First-principles data

Crystal & Symmetry & System & Functional & Remark & Result & expt. \\
\hline
CrIrTe$_{4}$ & C2/m & - & r2SCAN+rVV10 & - & modulus of elasticity in shear 18.0 GPa; Young's modulus of elasticity 48.1 GPa; Poisson's ratio ν 0.34; crystal density 8.29 g/cc; K 45.5 GPa; universal anisotropy index A^U 1.9 & - \\
Fe$_{4}$O$_{5}$F$_{3}$ & Pc & - & r2SCAN+U shifted to the HSE06 gap & - & refractive index in the long-wavelength limit 2.39; electronic dielectric constant 5.69; real part of the complex refractive index at 589 nm 3.31; Δn (long-wavelength limit) 0.294; birefringence Δn at 589 nm 1.083; E$_{onset}$ (direct absorption, α = 1/μm) 2.11 eV & - \\
Rb$_{3}$PrPm$_{2}$Te$_{6}$ & C2/m & - & r2SCAN+rVV10 & 4f levels left out & energy above the ground-state hull 0.0 meV per atom; crystal density 5.19 g/cc; energy of formation including the spin-orbit interaction -1.658 eV atom⁻¹ & - \\
Ba$_{6}$Y$_{2}$W$_{3}$O$_{18}$ & R$\bar{3}$m & hole-type charge carriers & HSE06+SOC & - & (S²σ/τ)_max at T = 300 K 21 ×10¹⁰ W/(m K² s); (S²σ/τ)_max at T = 600 K 33 ×10¹⁰ W/(m K² s); (S²σ/τ)_max at T = 900 K 35 ×10¹⁰ W/(m K² s) & - \\
Mn$_{4}$Co$_{8}$Ga$_{3}$As & R$\bar{3}$m & - & DFT-r2SCAN & - & modulus of elasticity in shear 103 GPa; Young's modulus of elasticity 263 GPa; Poisson's ratio ν 0.28; crystal density 8.82 g/cc; K 198 GPa; universal anisotropy index A^U 0.95 & - \\
Cs$_{2}$SrPaSe$_{4}$ & P2/m & - & r2SCAN+rVV10 shifted to the HSE06 gap & - & computed absorption onset energy minus bandgap 0.31 eV; E$_{onset}$ (direct absorption, α = 10/μm) 4.32 eV; direct-transition absorption coefficient α(589 nm) 0.00 per μm; η$_{max}$ of an ideal 0.5 μm thick solar cell (direct transitions only) 8.3 % & - \\
LaWO$_{4}$Cl & Pnma & - & DFT-r2SCAN & - & wavenumber of the most intense infrared band 712 cm^-1; IR intensity of the most intense mode 1589 km/mol; infrared intensity sum 6034 km/mol; highest polar LO phonon frequency 985 cm^-1 & - \\
MgZrN$_{2}$ & I4$_{1}$/amd & antisite Zr on the Mg sublattice ($\mathrm{Zr_{Mg}}$) & r2SCAN with HSE06 band edges & further charges may be stable; Its formation energy is below zero at every Fermi level, so either the crystal takes up this defect in bulk, or a competing phase that would limit it isn't listed & double donor level (+/2+) above E$_{v}$ 1.59 eV; double donor level (+/2+) below E$_{c}$ 0.01 eV; donor level (0/+) above E$_{v}$ 1.59 eV; donor level (0/+) below E$_{c}$ 0.00 eV & - \\
BiNiON & P4/nmm & - & DFT-r2SCAN & - & shortest Ni–N distance 1.95 Å; shortest Bi–O distance 2.30 Å & - \\
KHgSbS$_{3}$ & C2/c & - & r2SCAN+rVV10 & - & ΔH$_{f}$ -0.66 eV atom⁻¹ & - \\
(Cu$_{x}$Au$_{1-x}$)$_{2}$O (x = 0.625) & Pn$\bar{3}$m & randomly substituted solid solution & DFT-HSE06 & - & computed band gap with SOC 1.43 eV; computed E$_{g}$ bowing factor 0.49 eV; bowing parameter with spin-orbit coupling 0.32 eV & - \\
RbHoO$_{2}$ & R$\bar{3}$m & calculated at 300 K & DFT-r2SCAN & - & lattice thermal conductivity 8.5 W/(m K); isotopically pure lattice thermal conductivity 8.6 W/(m K); phonon thermal conductivity for a grain size of 100 nm 6.4 W/(m K); lattice thermal diffusivity 4.0 mm²/s; heat capacity at constant volume (C$_{v}$) 2.15 MJ/(m³ K); C$_{v}$-weighted anharmonic phonon linewidth as % of frequency 1.8 & - \\
trimanganese bis(orthophosphate) & P2$_{1}$/c & - & r2SCAN+U & - & atomic volume 12.3 Å^3/atom & volume = 12.00 Å³/atom (diffraction) \\
CaSc$_{2}$Pt$_{2}$ & I4/mmm & - & DFT-r2SCAN & metallic, and in good metals electrons carry most of the heat & Pugh ratio (K/G) 4.01; longitudinal wave velocity 3.95 km/s; transverse acoustic velocity 1.71 km/s; average sound velocity 1.93 km/s; Debye temp. 204 K; lower limit of lattice thermal conductivity 0.52 W/(m K) & - \\
ThNiIn & P$\bar{6}$2m & - & DFT-r2SCAN & - & room-temperature resistivity 55.0 uOhm cm & - \\
LiCaI$_{3}$ & P2$_{1}$/m & - & r2SCAN+SOC & - & energy separation of the spin-split valence bands 0.00 meV; valence-band spin-splitting coefficient α 0.00 eV Å; conduction-electron spin splitting 0.00 meV; conduction band spin splitting parameter α$_{c}$ 0.00 eV Å & - \\
FrCoF$_{4}$ & P$\bar{1}$ & - & r2SCAN+U shifted to the HSE06 gap & - & E$_{onset}$ (direct absorption, α = 1/μm) 4.13 eV; computed absorption onset energy minus bandgap 0.04 eV; E$_{onset}$ (direct absorption, α = 10/μm) 4.87 eV; direct-transition absorption coefficient α(589 nm) 0.00 per μm; η$_{max}$ of an ideal 0.5 μm thick solar cell (direct transitions only) 0.0 % & - \\
crystalline HfTiC$_{2}$/a-HfSiO$_{4}$ stack, interfacial oxygen 4.5 nm⁻² & - & - & r2SCAN with HSE06 band edges & a learned potential made the glass; doubtful & Φ$_{Bp}$ 4.653 eV & - \\
SrNiCuSi & P6$_{3}$mc & - & DFT-r2SCAN & - & C11 192 GPa; C12 67.0 GPa; C13 24.4 GPa; C33 125 GPa; C44 17.3 GPa & - \\
Na$_{2}$ScInCl$_{6}$ & R3 & - & DFT-r2SCAN & - & static k value 10.2 & - \\
BeHgZnS$_{3}$ & Imm2 & ε$_{biax}$ = +1.5% in the (100) plane, all other strains zero & DFT-r2SCAN & - & lowest Γ-point phonon frequency excluding acoustic modes (imaginary reported as negative) 33.36 cm^-1; average high-frequency dielectric constant 6.295; long-wavelength index of refraction (isotropic average) 2.509 & - \\
Mn$_{5}$SiO$_{12}$ & Cmmm & (100) surface & DFT-r2SCAN & - & specific surface energy 1.16 J m⁻² & - \\
Sr2Cu2S3 & C2/m & - & HSE06+SOC & - & Seebeck coefficient at zero doping and 900 K with 1/τ(E) ∝ DOS(E) -830 uV/K & - \\
LaPtBiO$_{6}$ & P312 & - & HISS & - & lowest Γ-point phonon frequency excluding acoustic modes (imaginary reported as negative) 111.6 cm^-1 & - \\
NaCd2InS4 & Fmm2 & - & MVS & - & E$_{onset}$ (α = 10 μm⁻¹) 3.861 eV; spectral reflectance at 589 nm 14.27 %; real part of the complex refractive index at 589 nm 2.215; extinction coefficient k at 589 nm 0.000; real part of the complex refractive index at 193 nm 2.384; extinction coefficient k at 193 nm 1.444 & - \\
Hf$_{2}$ZnP & P2$_{1}$/m & - & DFT-r2SCAN & - & atomic volume 16.9 Å^3/atom & - \\
YNi$_{3}$Al$_{2}$ & Cmmm & at the lattice parameters of YNi$_{3}$Ga$_{2}$ & DFT-r2SCAN & - & room-temperature resistivity 15.4 uOhm cm & - \\
Cr$_{2}$Mn & Cmcm & ε$_{biax}$ = +1.6% in the (010) plane & DFT-r2SCAN & - & electronic DOS in a window of about ±0.2 eV centered on the Fermi energy 1.092 states/eV per atom; strain-induced change in total energy 8.310 meV per atom; average in-plane stress (σ$_{xx}$ + σ$_{yy}$)/2 (tensile > 0) 7.308 GPa & - \\
CrRuFe$_{2}$P$_{4}$ & Pm & - & HSEsol & - & electronic DOS in a window of about ±0.2 eV centered on the Fermi energy 0.146 states/eV per atom; electron spin polarization in an energy window around E$_{F}$ -41.38 %; maximum spin magnetic moment on a single atom 2.445 μB & - \\
CaY$_{2}$SnC & P4/mmm & - & DFT-r2SCAN & - & unscreened plasma energy of the conduction electrons 1.57 eV; minimum unscreened ħω_p over polarizations 1.49 eV; lowest plasmon energy 12.90 eV; fraction of incident sunlight absorbed by an opaque specimen 58 %; luminous transmittance of a 10 nm thick film 33 %; hyperbolic bandwidth 0.00 eV & - \\
Sc$_{6}$CP$_{2}$Se$_{3}$ & C2/m & - & DFT-r2SCAN & - & Sc 3d electron count per atom (filled states) 1.8; Sc 3d-band center vs. E$_{F}$ (occupied states) -3.28 eV; C 2p electron count per atom (filled states) 3.5; C 2p-band center vs. E$_{F}$ (occupied states) -2.48 eV; P 3p electron count per atom (filled states) 4.1; P 3p-band center vs. E$_{F}$ (occupied states) -3.44 eV & - \\
Y$_{2}$CuTiS$_{5}$ & Cmc2$_{1}$ & - & DFT-r2SCAN & - & Pugh ratio (K/G) 1.92; longitudinal wave velocity 5.88 km/s; transverse acoustic velocity 3.26 km/s; average sound velocity 3.63 km/s; Debye temp. 407 K; lower limit of lattice thermal conductivity 0.98 W/(m K) & - \\